DFT results

Ba₃Tm₄O₉ (space group R32) / r2SCAN meta-GGA / n_o: 1.967 / n (E ∥ c): 2.002
Ag₂GaAlTe₄ (space group I-4) / r2SCAN and r2SCAN+rVV10 / n_o: 2.950 / n (E ∥ c): 2.943
SrAl₂O₄ (space group C2) / r2SCAN meta-GGA / refractive index for light polarized at θ = 32° from z and φ = 180° from x: 1.649 / refractive index for light polarized along the b axis: 1.658 / refractive index for light polarized at θ = 58° from z and φ = 0° from x: 1.670; vs experiment: SrAl2O4 (P21): refractive index = 1.649 (at 589 nm, least principal value)
ZnBeSe₂ (space group Pmc2₁) / r2SCAN meta-GGA / refractive index for light polarized along the a axis: 2.417 / refractive index for light polarized along the b axis: 2.440 / n (E ∥ c): 2.456
MoS₂ (space group P-6m2) / r2SCAN meta-GGA / n_o: 3.652 / n (E ∥ c): 2.018; vs experiment: MoS2 (hexagonal, P63/mmc): refractive index = 4.7 (at 589 nm, single value for anisotropic crystal); MoS2 (layered, uniaxial, P63/mmc): refractive index = 4.07 (at 1550 nm, in the basal plane, spectroscopic ellipsometry)